Crystal, Symmetry, System, measured, Theory, Remark, Result
Ca₃YNP₂, "Immm, orthorhombic", "+1.5% strain along the [001] axis, no transverse cell relaxation", -, GW (G0W0 from HSE06), -, calculated band gap 1.7 eV
GeO2, Pna21, +1% uniaxial strain along [100], "unstrained GeO2 (P42/mnm): electronic permittivity = 4.1 (in the basal plane); unstrained GeO2 (quartz, P3121): refractive index = 1.735", PBEsol, -, lowest optical phonon at the zone centre (negative if imaginary) 85.82 cm⁻¹; mean electronic relative permittivity 2.873; long-wavelength refractive index (mean over directions) 1.695
MgFeCo₂, "Fm3̄m, cubic", -, -, r2SCAN, -, bulk modulus 139 GPa
KSb2(PO4)(SO4)2, P-1, -, -, r2SCAN, -, bulk over shear modulus 1.72; longitudinal sound speed 3.83 km/s; transverse sound speed 2.19 km/s; mean sound speed 2.43 km/s; Debye temperature 298 K; minimum lattice thermal conductivity 0.78 W/(m K)
Ba₂Cu₂BiAs, "P3̄m1, trigonal", 2:2 superlattice, -, r2SCAN, -, volume 28 Å³ per atom
PbGaBrCl₂, "P2₁/m, monoclinic", -, -, r²SCAN+rVV10, -, electron density of states mass 0.64 m_e; effective density of conduction states at 300 K 1.3e+19 per cm³; distance to the next conduction band 0.33 eV; hole mass 2.5 m_e; hole density of states mass 3.4 m_e; effective density of valence states at 300 K 1.6e+20 per cm³
Sr₂CdAs₂, "Cmc2₁, orthorhombic", electrons as charge carriers, -, r²SCAN + SOC, -, highest power factor over relaxation time (300 K) 2.0 ×10¹⁰ W/(m K² s); highest power factor over relaxation time (600 K) 7.4 ×10¹⁰ W/(m K² s); highest power factor over relaxation time (900 K) 15 ×10¹⁰ W/(m K² s)
LaY₂ScBi₄, "P2/m, monoclinic", -, -, r²SCAN+rVV10, -, unscreened plasma energy of free electrons 1.89 eV; lowest plasmon 13.66 eV; sunlight absorbed by an opaque piece 57 %; daylight through a 10 nm film 31 %; width of hyperbolic range 0.00 eV; mean interband ε2 from 800 to 2500 nm 11
Li₄Pm₃TmTe₈, "R3̄m, rhombohedral", -, -, r²SCAN+rVV10, -, electron effective mass 0.46 electron masses
ZnZrNb₂O₈, "C2/c, monoclinic", -, -, r2SCAN, -, volume 11 Å³ per atom
Zr₂VSi₂, "P4/mbm, tetragonal", -, -, PET-OMat-S (machine-learned potential), -, formation energy -0.8 eV per atom
ZnTi(BO₃)₂, "P2₁/c, monoclinic", "F_O center, Wyckoff 4e, x = 0.06, y = 0.67, z = 0.9", -, r²SCAN with HSE06 band edges, further charges may be stable, transition level below conduction band (+1/0) 1.03 eV
moganite (SiO₂), -, Cu_Si center, -, "the study of a defect (r²SCAN, along one configuration coordinate)", -, "width of the defect's emission band at half its height, at 300 K 0.71 eV; defect's Huang-Rhys factor 9.2"
ZnAl₃, "Pm3̄m, cubic", -, -, r2SCAN, -, interband ε2 (3 eV) 8.3; interband ε2 (5 eV) 1.3
Rh₂ZnAl, "P4/mmm, tetragonal", -, -, PBEsol, -, density of states within about 0.2 eV of the Fermi level 0.277 states/eV per atom; mean Fermi velocity 7.235 10⁵ m/s; shear modulus (Hill average) 104.0 GPa; Young's modulus (Hill average) 267.3 GPa; elastic constant C11 325.5 GPa; elastic constant C12 149.0 GPa
Cu₂NiF₉, "C2, monoclinic", -, -, r²SCAN+U, -, electron density of states mass 7.7 m_e; effective density of conduction states at 300 K 5.4e+20 per cm³; distance to the next conduction band of its spin 0.02 eV; hole mass 2.0 m_e; hole density of states mass 5.7 m_e; effective density of valence states at 300 K 3.4e+20 per cm³
HfPd₄Zn₂Sn, "P4/mmm, tetragonal", -, -, r2SCAN, -, calculated band gap with spin-orbit coupling 0.00 eV
Zn₅Al₄, "I4/mmm, tetragonal", -, -, r2SCAN, -, bulk modulus 91 GPa
Sc5Si3, P63/mcm, -, -, r2SCAN, -, volume 20 Å³ per atom
Sc₃S₄, "I4/mmm, tetragonal", +0.8% isotropic strain within the (100) plane, -, r²SCAN+D3(BJ), -, volume 20 Å³ per atom
Pu₂ZnSi₃, "Fmmm, orthorhombic", -, -, r2SCAN, -, field gradient Vzz (Zn) 0.99 ×10²¹ V/m²; field gradient's asymmetry (Zn) 0.70; quadrupole coupling size (Zn) 2.91 MHz; highest NQR line (Zn) 0.810 MHz
weberite-type Y₃TaO₇, "C222₁, orthorhombic", W_Ta center, -, r²SCAN with HSE06 band edges, further charges may be stable, unpaired electrons (charge +1) 0.00; unpaired electrons (charge 0) 1; unpaired electrons (charge -2) 1; unpaired electrons (charge -3) 2
Ta3O8, Pmma, -, -, r2SCAN, -, elastic constant (C11) 303 GPa; elastic constant (C13) 162 GPa; elastic constant (C33) 310 GPa
SnGeSi, "P3̄m1, trigonal", "+4.5% biaxial strain in (0001), no Poisson relaxation", -, r2SCAN, -, mean distance to the nearest neighbour 2.509 Å; shortest distance from Si to its first shell of neighbours 2.427 Å; longest distance from Si to its first shell of neighbours 2.601 Å
Rb7ZrP4, Pmn21, -, -, r²SCAN+rVV10, -, states at the Fermi level 0.79 per eV per atom
CmTaO₄, "C2/c, monoclinic", -, -, r2SCAN, -, "sizes of spin moments (with spin-orbit coupling, Cm) 6.26 μB"
Nb₃V₃O₈, "P1̄, triclinic", -, -, r²SCAN+U, -, density 5.95 g/cm³; energy above competing phases 65 meV/atom
C₂H₄LiN₅O₆, "C2/c, monoclinic", -, -, r²SCAN+rVV10, -, electron mass (at 2° from the normal to the bc plane) 1.9 m_e; electron mass (at 2° from c) 16 m_e; electron mass (along b) 17 m_e
Y₄Pt₃Ga₁₆, "P4/mmm, tetragonal", -, -, r2SCAN, -, interband ε2 (3 eV) 20; interband ε2 (5 eV) 9.6
C₁₀H₁₆O₁₀Zn, "P1̄, triclinic", -, "volume = 9.01 Å³/atom (293 K, diffraction)", r²SCAN+rVV10, -, volume 8 Å³ per atom
ScFeO₃, "Amm2, orthorhombic", -, -, PBEsol, not the ground state; without LO-TO splitting, highest zone-center phonon 649 cm⁻¹
NaCl, -, "V_Cl⁰ center, rock-salt, charge state 0, unpaired electrons: 1", -, CCSD(T) embedded in RPA+, In sodium's salts so few virtual orbitals probably leave it 0.1 to 0.3 eV too low; this method missed its lab check, formation energy (against half a free Cl2 molecule) 5.01 eV